[r²SCAN] cubic GdCu₄Ag (space group F4̄3m): L* (CIELAB colour) = 80, CIELAB red-green coordinate a* = 2, yellowness (b*) = 3, chroma C* = 3
[AM05] HfZrMo4O16 (space group C2): theoretical smallest valence-to-conduction band gap at the same k-point = 2.989 eV
[TM] trigonal Ni₃CuInBi (space group P3m1): near-Fermi-level density of states (DOS, window half-width ≈ 0.2 eV) = 0.483 states/eV per atom
[r²SCAN+U] CaAcMo2O8 (space group I-4): energy above the convex hull = 29 meV atom⁻¹, calculated density = 5.74 g/cm³, formation energy with SOC = -2.734 eV per atom
[r²SCAN+rVV10] monoclinic RbNaAgBi (space group P2₁/m): average QTAIM atomic volume of Rb = 30.1 Å³, average QTAIM atomic volume of Na = 11.9 Å³, average QTAIM atomic volume of Ag = 29.7 Å³, average QTAIM atomic volume of Bi = 57.3 Å³
[OFR2] triclinic Se₅S₃ (space group P1) (remark: doubtful): electron effective mass = 1.25 m0
[r²SCAN] trigonal BaTiO₃ (space group P3̄m1): energy above the convex hull = 35 meV atom⁻¹, cohesive energy of the solid = 6.42 eV per atom, calculated density = 5.81 g/cm³ [measured: BaTiO3 (P4mm): density 6 g/cm³ (300 K)]
[r²SCAN with HSE06's shift] a-ZrHfON (22 at.% Zr, 13.5 at.% Hf, 51.6 at.% O and 12.9 at.% N) (remark: a learned potential made the glass): theoretical Tauc bandgap E_g = 3.63 eV, index of refraction (n) for 633 nm light = 2.336
[r²SCAN] triclinic ordered K₀.₅Na₀.₅Sn₀.₅Si₁.₅As₃ (space group P1̄): V/N = 26 Å3/atom
[r²SCAN+rVV10] cubic CoSi₂(110) on a cubic GaP(110) substrate (remark: this method failed a lab check: work of separation): work of separation = 2.04 J m-2
[r²SCAN with HSE06 band edges] monoclinic Cu₂CdGeTeS₃ (space group Cm), antimony replacing germanium (Sb_Ge): number of unpaired electrons (q = +1) = 0.00, number of unpaired electrons (q = 0) = 1, number of unpaired electrons (q = -1) = 0.00
[r²SCAN] Y2CoPt (space group Amm2): Néel point = 388 K, mean-field transition temperature T_MF = 533 K, Weiss constant θ = 372 K, bandwidth of the spin-wave dispersion = 480 meV, highest magnon speed = 54 km/s
[r²SCAN+rVV10] rhombohedral Pb₂Mn₃O₈ (space group R3̄m): largest atomic magnetic moment = 2.51 μB, saturation magnetisation μ_0M_s = 0.00 T, energy of the lowest non-ferromagnetic order relative to the ferromagnetic state = -1 meV per magnetic atom
[MS-PBEl] hexagonal ordered Hf₁.₅Zr₀.₅NbN₃ (space group P6̄m2), neutral hafnium vacancy (V_Hf) (site 2 of 2), 48-atom simulation cell, with respect to the elemental phases (remark: doubtful: it includes the strain energy of another functional's geometry): defect formation energy = 3.3 eV
[r²SCAN] monoclinic Cu₃Ga₄ (space group C2/m): V/N = 15 Å3/atom
[r²SCAN] rhombohedral La₂NiSi (space group R3m): V/N = 23 Å3/atom
[r²SCAN with spin–orbit coupling] tetragonal Fe₃Rh₁₂Ga (space group P4/mmm): spin magnetisation = 0.20 T
[r²SCAN+rVV10 shifted to the HSE06 gap] Ag2SiSe3 (space group Cc): static index of refraction (electronic only) = 2.74, optical permittivity ε_opt = 7.51, optical constant n at 589 nm = 3.04, optical birefringence (λ → ∞) = 0.178, birefringence at 589 nm = 0.258, photon energy at which the direct absorption coefficient reaches 1 μm⁻¹ = 2.31 eV
[r²SCAN] Ag3CrO4F (space group P-43m): d_NN(Cr–O) = 1.65 Å, d_NN(Ag–O) = 2.41 Å, d_NN(Ag–F) = 2.52 Å
[r²SCAN] rhombohedral Mg₃Ag₄In (space group R3̄m): ħω_p = 7.62 eV, RMS Fermi velocity = 13.2 ×10⁵ m/s, figure of merit ρ_0λ = 11.5 ×10⁻¹⁶ Ω m², lowest Drude plasma frequency = 7.31 eV, largest principal plasma frequency = 7.77 eV, product of bulk resistivity and mean free path (ρ_0λ) along the optimal axis = 10.9 ×10⁻¹⁶ Ω m²
[r²SCAN+rVV10] rhombohedral KErS₂ (space group R3̄m), at 300 kelvin: κ_L along a = 6.5 W m⁻¹ K⁻¹, κ_L along b = 6.5 W m⁻¹ K⁻¹, lattice thermal conductivity along the c axis = 3.3 W m⁻¹ K⁻¹
[r²SCAN] ScAgGa (space group C2/m): density of states at the Fermi energy = 0.45 per eV per atom
[r²SCAN+rVV10] rhombohedral CrHfNSe₂ (space group R3̄m): calculated density = 7.64 g/cm³, E_hull (compound itself excluded from the hull) = 18 meV atom⁻¹, cohesive energy of the solid = 5.50 eV per atom
[r²SCAN+U] CaNiSi2O6 (space group C2/c): bulk modulus = 125 GPa [measured: bulk modulus 124 GPa (single crystal, single-crystal X-ray P-V data to 7.76 GPa)]
[r²SCAN+U+rVV10] tetragonal Rb₂AgCuBr₄Cl₂ (space group I4/mmm): reflection dip wavelength λ_dip = 400 nm, reflectivity at the dip = 2 %
[HSE] K2CuCrSe4 (space group Fddd): theoretical E_g = 0.3 eV
[HSE06 with spin–orbit coupling] rhombohedral CaTi(BO₃)₂ (space group R3̄), hole carriers: peak τ-scaled power factor σS²/τ at room temperature = 23 ×10¹⁰ W/(m K² s), peak τ-scaled power factor σS²/τ at 600 K = 35 ×10¹⁰ W/(m K² s), peak τ-scaled power factor σS²/τ at 900 K = 35 ×10¹⁰ W/(m K² s)
[r²SCAN+rVV10] monoclinic Cs₄AgAuSb₂ (space group C2/m): energy separation between the two highest valence bands = 0.28 eV
[GGA-PBEsol] Na2Nb2Se3Te (space group P3m1): calculated density = 5.869 g/cm³, average nearest-neighbor distance ⟨d_NN⟩ = 2.709 Å, a-axis length = 3.571 Å, lattice parameter c = 15.28 Å, average nearest-neighbor distance at the 6-coordinate Te site = 2.959 Å
[r²SCAN] La3AsO3 (space group C2/m), at 300 K: median free path of the heat carriers = 15 nm, median velocity of the phonons responsible for heat conduction = 2.0 km/s, median phonon scattering time for heat-carrying modes = 7.2 ps
[r²SCAN+rVV10] orthorhombic NiGaSbS₄ (space group Pbca): net magnetic moment μ = 0.0 μB per atom
[r²SCAN] tetragonal Li₂CuSn₂ (space group I4₁/amd): electric field gradient V_zz at Li = 0.05 ×10²¹ V/m², Li-site field-gradient asymmetry parameter = 0.68, abs(C_Q) for Li = 0.046 MHz, highest zero-field quadrupole resonance frequency of the Li nuclei = 0.025 MHz, electric field gradient V_zz at Cu = -0.33 ×10²¹ V/m², Cu-site field-gradient asymmetry parameter = 0.00